First-principles data

| formula | symmetry | case | method | remark | result | lab value |
|---|---|---|---|---|---|---|
| beta1-Ni3Si | - | at 1.5 GPa | PBEsol | doubtful | electron-phonon mass enhancement parameter λ 0.108; 300 K electron mean free path 11.02 nm | - |
| Sr2CdAs2 | Cmc21 | - | r²SCAN, averaged at 300 K | - | ⟨m_h*⟩ 0.47 m0 | - |
| ZnTe | F-43m | +1% uniaxial strain along [111] | PBEsol | - | cell length a 6.077 Å; ρ 5.713 g/cm³; mean distance to the closest neighbouring atom 2.629 Å; shortest Te–neighbor distance in the first coordination shell 2.629 Å; longest center-to-vertex distance in the Te coordination polyhedron 2.638 Å; mean ε_trans -0.198 % | unstrained ZnTe (cubic, F-43m): a = 6.103 Å; unstrained ZnTe (zincblende, F-43m): density = 5.72 g/cm³ (300 K) |
| sodium hydride NaH | Fm-3m, #225 | at 6 GPa | PBEsol | - | average volume per atom 12 Å³ per atom | NaH (Fm-3m) at ambient pressure: volume = 14.53 Å³/atom (diffraction) |
| zinc-blende GaAs | - | +3% isotropic strain within the (001) plane | CHGNet 0.3.0+D3(BJ) (machine-learned potential) | - | average volume per atom 23 Å³ per atom | unstrained GaAs (F-43m): volume = 22.59 Å³/atom (diffraction) |
| Bi4Sb2Te9 | C2/m | sheet, 2 layers | PET-OMAD-S+D3(BJ) (machine-learned potential) | - | cleaving energy 0.7 J/m² | - |
| ordered Na0.5Li0.5FeF3 | Pc, #7 | - | r²SCAN | - | ρ 3.66 g/cm³; energy above the convex hull of competing phases 58 meV per atom; cohesive energy (E_coh) 4.35 eV per atom | - |
| magnesium manganese hydride Mg2MnH7 | Cmcm, #63 | - | PBE | - | ρ 2.50 g/cm³; energy above the convex hull of competing phases -8 meV per atom; cohesive energy (E_coh) 2.47 eV per atom | - |